Simulation summary

Calculations on Sr3Pt8Ga (R3m) with r2SCAN meta-GGA (remark: metallic, and in good metals electrons carry most of the heat) yield a K/G of 3.27, a longitudinal acoustic velocity of 3.53 km/s, a transverse acoustic velocity of 1.64 km/s, a mean sound speed of 1.85 km/s, a T_Debye of 205 K and a κL,min of 0.52 W/m·K.
With r²SCAN+rVV10, we obtain for NSe2 (P1, triclinic) a K/G of 1.99, a longitudinal acoustic velocity of 1.74 km/s, a transverse acoustic velocity of 0.95 km/s, a mean sound speed of 1.06 km/s, a T_Debye of 104 K and a κL,min of 0.22 W/m·K.
With r2SCAN meta-GGA, we obtain for Mo2RhPd (P4/mmm, tetragonal) (remark: metallic, and in good metals electrons carry most of the heat) a K/G of 2.04, a longitudinal acoustic velocity of 6.25 km/s, a transverse acoustic velocity of 3.40 km/s, a mean sound speed of 3.80 km/s, a T_Debye of 461 K and a κL,min of 1.2 W/m·K.
With r²SCAN+rVV10, we obtain for YPS4 (P21/c) a K/G of 1.95, a longitudinal acoustic velocity of 3.73 km/s, a transverse acoustic velocity of 2.06 km/s, a mean sound speed of 2.30 km/s, a T_Debye of 238 K and a κL,min of 0.53 W/m·K.
Calculations on AgIn(SO4)2 (C2/m, monoclinic) with r2SCAN meta-GGA yield a K/G of 1.97, a longitudinal acoustic velocity of 4.12 km/s, a transverse acoustic velocity of 2.27 km/s, a mean sound speed of 2.53 km/s, a T_Debye of 315 K and a κL,min of 0.85 W/m·K.
With r2SCAN meta-GGA, we obtain for ScV2Al20 (Fd-3m, cubic) (remark: metallic, and in good metals electrons carry most of the heat) a K/G of 1.69, a longitudinal acoustic velocity of 7.69 km/s, a transverse acoustic velocity of 4.42 km/s, a mean sound speed of 4.91 km/s, a T_Debye of 581 K and a κL,min of 1.5 W/m·K. Experimentally, it has a Debye temperature of 536 K (CeCr2Al20-type cubic, ceramic, calorimetric, heat capacity).
Calculations on Sr2DyNbO6 (P21/c) with r2SCAN meta-GGA yield a K/G of 1.90, a longitudinal acoustic velocity of 6.40 km/s, a transverse acoustic velocity of 3.56 km/s, a mean sound speed of 3.97 km/s, a T_Debye of 489 K and a κL,min of 1.3 W/m·K.
Calculations on olivine-type Ca2SiSe4 with r²SCAN+rVV10 yield a K/G of 2.39, a longitudinal acoustic velocity of 4.15 km/s, a transverse acoustic velocity of 2.15 km/s, a mean sound speed of 2.40 km/s, a T_Debye of 236 K and a κL,min of 0.51 W/m·K.
With r2SCAN meta-GGA, we obtain for ZnReF6 (R-3, rhombohedral) a K/G of 1.19, a longitudinal acoustic velocity of 3.24 km/s, a transverse acoustic velocity of 2.04 km/s, a mean sound speed of 2.25 km/s, a T_Debye of 285 K and a κL,min of 0.74 W/m·K.
With r2SCAN meta-GGA, we obtain for La2Pt4Si3Sb (P-4m2, tetragonal) (remark: metallic, and in good metals electrons carry most of the heat) a K/G of 3.25, a longitudinal acoustic velocity of 4.30 km/s, a transverse acoustic velocity of 2.01 km/s, a mean sound speed of 2.26 km/s, a T_Debye of 250 K and a κL,min of 0.64 W/m·K.
Calculations on LaZn2AlSi (Imm2, orthorhombic) with r2SCAN meta-GGA (remark: metallic, and in good metals electrons carry most of the heat) yield a K/G of 1.56, a longitudinal acoustic velocity of 5.27 km/s, a transverse acoustic velocity of 3.10 km/s, a mean sound speed of 3.43 km/s, a T_Debye of 383 K and a κL,min of 0.89 W/m·K.
With r2SCAN meta-GGA, we obtain for BaGd2Si3O10 (P21/m, monoclinic) a K/G of 2.70, a longitudinal acoustic velocity of 5.15 km/s, a transverse acoustic velocity of 2.56 km/s, a mean sound speed of 2.87 km/s, a T_Debye of 356 K and a κL,min of 0.99 W/m·K.
With r2SCAN meta-GGA, we obtain for Hf3Fe2Zn (P4/mmm, tetragonal) (remark: metallic, and in good metals electrons carry most of the heat) a K/G of 2.08, a longitudinal acoustic velocity of 4.27 km/s, a transverse acoustic velocity of 2.31 km/s, a mean sound speed of 2.58 km/s, a T_Debye of 302 K and a κL,min of 0.77 W/m·K.
Calculations on ScNi3Ga2 (P6/mmm, hexagonal) with r2SCAN meta-GGA (remark: metallic, and in good metals electrons carry most of the heat) yield a K/G of 1.73, a longitudinal acoustic velocity of 6.07 km/s, a transverse acoustic velocity of 3.47 km/s, a mean sound speed of 3.86 km/s, a T_Debye of 478 K and a κL,min of 1.3 W/m·K.
With r2SCAN meta-GGA, we obtain for HoFe4Al8 (I4/mmm) (remark: metallic, and in good metals electrons carry most of the heat) a K/G of 1.34, a longitudinal acoustic velocity of 6.73 km/s, a transverse acoustic velocity of 4.11 km/s, a mean sound speed of 4.54 km/s, a T_Debye of 554 K and a κL,min of 1.4 W/m·K.
With r2SCAN meta-GGA, we obtain for Y2Ni3IrSi4 (P-4m2, tetragonal) (remark: metallic, and in good metals electrons carry most of the heat) a K/G of 1.87, a longitudinal acoustic velocity of 6.15 km/s, a transverse acoustic velocity of 3.44 km/s, a mean sound speed of 3.83 km/s, a T_Debye of 462 K and a κL,min of 1.2 W/m·K.
With r2SCAN meta-GGA, we obtain for HfTaNb4 (C2/m, monoclinic) (remark: metallic, and in good metals electrons carry most of the heat) a K/G of 5.76, a longitudinal acoustic velocity of 4.26 km/s, a transverse acoustic velocity of 1.60 km/s, a mean sound speed of 1.82 km/s, a T_Debye of 204 K and a κL,min of 0.59 W/m·K.
With r2SCAN meta-GGA, we obtain for Zr4Ga3Ge (Pmm2) (remark: metallic, and in good metals electrons carry most of the heat) a K/G of 1.57, a longitudinal acoustic velocity of 5.75 km/s, a transverse acoustic velocity of 3.38 km/s, a mean sound speed of 3.74 km/s, a T_Debye of 417 K and a κL,min of 0.97 W/m·K.
Calculations on Ca2LaGa6 (P6/mmm) with r2SCAN meta-GGA (remark: metallic, and in good metals electrons carry most of the heat) yield a K/G of 1.28, a longitudinal acoustic velocity of 4.89 km/s, a transverse acoustic velocity of 3.02 km/s, a mean sound speed of 3.34 km/s, a T_Debye of 348 K and a κL,min of 0.75 W/m·K.
Calculations on In2AlN3 (Cmc21) with r2SCAN meta-GGA yield a K/G of 2.10, a longitudinal acoustic velocity of 6.61 km/s, a transverse acoustic velocity of 3.57 km/s, a mean sound speed of 3.98 km/s, a T_Debye of 497 K and a κL,min of 1.3 W/m·K.
Calculations on TaCoGe (Pnma, orthorhombic) with r2SCAN meta-GGA (remark: metallic, and in good metals electrons carry most of the heat) yield a K/G of 2.00, a longitudinal acoustic velocity of 5.56 km/s, a transverse acoustic velocity of 3.04 km/s, a mean sound speed of 3.39 km/s, a T_Debye of 421 K and a κL,min of 1.1 W/m·K.
Calculations on RuRhPt2 (R3m) with r2SCAN meta-GGA (remark: metallic, and in good metals electrons carry most of the heat) yield a K/G of 2.43, a longitudinal acoustic velocity of 5.08 km/s, a transverse acoustic velocity of 2.62 km/s, a mean sound speed of 2.93 km/s, a T_Debye of 358 K and a κL,min of 0.97 W/m·K.
Calculations on CaMg2Bi2 (P-3m1, trigonal) with r²SCAN+rVV10 yield a K/G of 1.49, a longitudinal acoustic velocity of 3.66 km/s, a transverse acoustic velocity of 2.18 km/s, a mean sound speed of 2.41 km/s, a T_Debye of 232 K and a κL,min of 0.46 W/m·K.
Calculations on Zr2FePd (P4/mmm, tetragonal) with r2SCAN meta-GGA (remark: metallic, and in good metals electrons carry most of the heat) yield a K/G of 3.57, a longitudinal acoustic velocity of 4.70 km/s, a transverse acoustic velocity of 2.13 km/s, a mean sound speed of 2.40 km/s, a T_Debye of 274 K and a κL,min of 0.74 W/m·K.